At the DFT-r2SCAN level, Ba2YTiO6 in Fm-3m shows a Curie point T_c of 129 K, a mean-field ordering temperature of 174 K, a Curie–Weiss temperature of 174 K and a magnon band width of 872 meV.
At the DFT-r2SCAN level, Nb4MoRh in P2/m, #10 shows a DOS(E_F) of 0.78 per eV per atom.
At the linear response in PBEsol, with spin-orbit coupling level, Th2CN in R-3m, #166 shows an e-ph coupling parameter in the presence of spin-orbit interaction of 0.97.
According to DFT-r2SCAN, TlCu5V3O13 in P-1, #2 has a magnitude of the Cu spin magnetic moment with spin-orbit coupling of 0.64 μ_B.
According to PET-OMAD-S (machine-learned potential), Hg5Se4Te in P3m1, #156 (remark: without LO-TO splitting) has a highest Γ-point phonon frequency of 176 cm-1.
At the DFT-PBEsol level, a (10-10)-oriented Zr2N surface in P-3m1, #164 (5.6 Å film) shows a mean density of states in a window of roughly ±0.2 eV centred on E_F of 1.271 states/eV per atom.
When GdScS3 (Pnma) is measured, the band gap is 2.1 eV (optical band gap). At the PBE0 level, GdScS3 in Pnma (on the r2SCAN structure) shows a calculated energy band gap of 3.50 eV.
At the DFT-r2SCAN level, a (0001)-oriented MgZn2P2 surface in P-3m1, #164 shows a surface ionisation energy of 4.50 eV.